| Crystal | Space group | System | Theory | Remark | Mean atomic volume [Å3/atom] | measured |
|---|---|---|---|---|---|---|
| Ag8Al | I4/mmm | +1.5% (110) biaxial strain | EAM (force field) | - | 17.1 | - |
| Ca3GeCl3 | Pm-3m | - | r²SCAN+rVV10 | - | 27.1 | - |
| Pb2YSbO6 | Fm-3m | - | r2SCAN | - | 14.5 | Pb2YSbO6 (C2/c): volume = 14.33 Å³/atom (300 K, diffraction) |
| HfZrSe4 | P-3m1 | - | r²SCAN+rVV10 | - | 25.4 | - |
| TiGaSi | Cmcm | - | r2SCAN | - | 15.0 | - |
| CaLaNiFeO6 | Pc | - | r2SCAN | - | 11.0 | - |
| Si6C4SnGe | Cm | - | optPBE-vdW | - | 15.3 | - |
| RbPbSbBr6 | P312 | - | LDA | doubtful: it relaxed to a cell whose proportions differ from the given one's by over 8% | 36.4 | - |